| crystal | space group | case | functional | remark | result | measured |
|---|---|---|---|---|---|---|
| monoclinic Tl$_6$I$_5$Br | C2/m | - | HSE06 | - | theoretical smallest direct gap 2.59 eV; theoretical E$_g$ (with SOC) 2.24 eV; theoretical smallest same-k valence-to-conduction gap with SOC 2.24 eV | - |
| tetragonal Mg$_3$BN$_3$ | P4/mmm | - | MACE-MPA-0 (machine-learned potential) | - | Debye temperature from elastic constants 639.8 K | - |
| orthorhombic MoNi$_2$Ir | Pnma | - | r2SCAN | - | Drude plasma frequency 3.11 eV; root mean square (RMS) electron velocity on the Fermi surface 2.58 ×10⁵ m/s; electrical resistivity times electron MFP 14.7 ×10⁻¹⁶ Ω m²; smallest principal plasma frequency 2.57 eV; Drude plasma energy (maximum over directions) 3.45 eV; product of bulk resistivity and mean free path (ρ$_{0λ}$) along the optimal axis 11.6 ×10⁻¹⁶ Ω m² | - |
| rhombohedral CsHoS$_2$ | R$\bar{3}$m | for T = 300 K | r²SCAN+rVV10 | - | 3rd-order/2nd-order force ratio in percent for thermal displacements with classical statistics 20; percentage contribution of four-phonon processes to the scattering of heat-carrying phonons 14; tunnelling contribution as a percentage of thermal conductivity 1 | - |
| monoclinic Zn$_4$(P$_2$S$_6$)$_3$ | C2/m | electrons in the conduction band | HSE06+SOC | - | thermopower at 600 K for a doping level of 1e+18 cm⁻³ -666 μV K⁻¹; thermopower at 600 K for a doping level of 1e+19 cm⁻³ -468 μV K⁻¹; thermopower at 600 K for a doping level of 1e+20 cm⁻³ -268 μV K⁻¹; thermopower at 600 K for a doping level of 1e+21 cm⁻³ -56 μV K⁻¹ | - |
| monoclinic AgGa$_6$Al$_5$ | C2/m | - | r2SCAN | - | unscreened free-carrier plasma energy ħω_p 8.22 eV; lowest principal unscreened plasma frequency 6.59 eV; lowest volume plasmon energy E$_p$ 14.11 eV; Q$_{LSP}$ (−ε′/ε″) at 633 nm 0.86; solar energy absorption of an opaque layer 16 %; VLT (10 nm film) 8 % | - |
| m-ZrO$_2$ | - | Nb–vacancy complex (Nb$_{\mathrm{Zr}}$–V$_{\mathrm{Zr}}$) | r2SCAN | the host may rearrange around Nb_Zr–v_Zr(0) | metastable charge-state transition level (0/-1) referenced to the VBM 1.37 eV | - |
| LiI(110)/Ca$_3$BiN(110) heterostructure | - | - | r²SCAN+rVV10 with HSE06 band edges | - | valence-band offset (LiI minus Ca$_3$BiN) -3.60 eV; conduction-band offset (LiI minus Ca$_3$BiN) 0.658 eV | - |
| MAB phase Mn$_2$AlB$_2$ | - | - | r2SCAN | - | mean atomic volume 9.6 Å^3/atom | volume 9.35 Å³/atom (diffraction) |
| hexagonal Ta$_2$Mn$_3$Ru | P6$_3$/mmc | - | r2SCAN | - | incompressibility 177 GPa | - |
| Ag2BeSnSe4 | I-4 | Ag vacancy, site 2a at 0 0 0, in the growth that favours it most | r²SCAN+rVV10 with HSE06 band edges | - | charge-state 0 formation energy (E$_F$ at the VB maximum) 0.91 eV; charge-state -1 formation energy (E$_F$ at the VB maximum) 0.97 eV | - |
| Ga2O3 | Pbcn | holes | r²SCAN+SOC | - | maximum PF/τ at 300 K 38 ×10¹⁰ W/(m K² s); maximum PF/τ at 600 K 46 ×10¹⁰ W/(m K² s); maximum PF/τ at 900 K 46 ×10¹⁰ W/(m K² s) | - |
| triclinic Dy$_6$CrSi$_2$S$_{14}$ | P1 | - | r2SCAN | 4f levels left out | theoretical smallest direct gap 0.60 eV | - |
| Ca3Al2P4 | C2/c | Mg on Al's site, in the growth that favours it most | r²SCAN with HSE06 band edges | - | defect formation energy at mid-gap 0.23 eV | - |
| tetragonal MoMn$_2$PtN | P4/mmm | - | r2SCAN | - | unscreened free-carrier plasma energy ħω_p 5.18 eV; lowest principal unscreened plasma frequency 4.94 eV; lowest volume plasmon energy E$_p$ 19.43 eV; Q$_{LSP}$ (−ε′/ε″) at 633 nm 0.15; solar energy absorption of an opaque layer 39 %; VLT (10 nm film) 28 % | - |
| monoclinic AuSbO$_3$ | C2/m | substitutional Mg impurity at the Sb site (Mg$_{\mathrm{Sb}}$) | r²SCAN with HSE06 band edges | further charges may be stable; The perfect crystal gains by a distortion that a defect or a carrier set off in another calculation, so it is probably unstable at 0 K, and these numbers are for the undistorted form | N$_{unpaired}$ (q = 0) 1 | - |
| HfSe2IBr | P-1 | - | r²SCAN+rVV10 | - | modulus of the iodine nuclear quadrupole coupling e²Qq/h 500 MHz; position of the highest-frequency peak in the iodine NQR spectrum 140 MHz; EFG V$_{zz}$ (Br) 17.1 ×10²¹ V/m²; bromine electric field gradient (EFG) asymmetry parameter 0.88; modulus of the bromine nuclear quadrupole coupling e²Qq/h 128 MHz; position of the highest-frequency peak in the bromine NQR spectrum 71.6 MHz | - |
| tetragonal Mn$_2$P | I4/mcm | - | r2SCAN | - | density of states within about 0.2 eV of the Fermi energy 1.051 states/eV per atom | - |
| monoclinic NiGeSe | P2$_1$/c | - | r2SCAN | - | CIELAB lightness L* 79; colour parameter a* 0.00; color parameter b* -1; chroma in the CIE L*a*b* colour space 1 | - |
| orthorhombic RbMgCuSe$_2$ | Cmme | - | PBEsol | doubtful | m$_h$* (harmonic average over directions) 1.164 mₑ | - |
| monoclinic PdGeBi | C2/m | - | r2SCAN | - | CIELAB lightness L* 84; colour parameter a* -2; color parameter b* 3; chroma in the CIE L*a*b* colour space 3 | - |
| luberoite (Pt$_5$Se$_4$) | - | treated as non-magnetic | r²SCAN+rVV10 | - | D$_{calc}$ 11.88 g cm⁻³; cohesive energy per atom 4.68 eV atom⁻¹; N(E$_F$) 0.437 per eV per atom | Pt5Se4 (P21/c): density 12.98 g/cm³ (X-ray density, X-ray diffraction) |
| Cu2ZnSnS4 | I-4 | Sc substituting for Cu (site 1 of 2), 1 in 8 | PET-OMAD-S (machine-learned potential) | - | energy of substitution -1.67 eV | - |
| tetragonal Ru$_2$CuZn$_9$ | P4/mmm | - | r2SCAN | - | D$_{calc}$ 8.84 g cm⁻³ | - |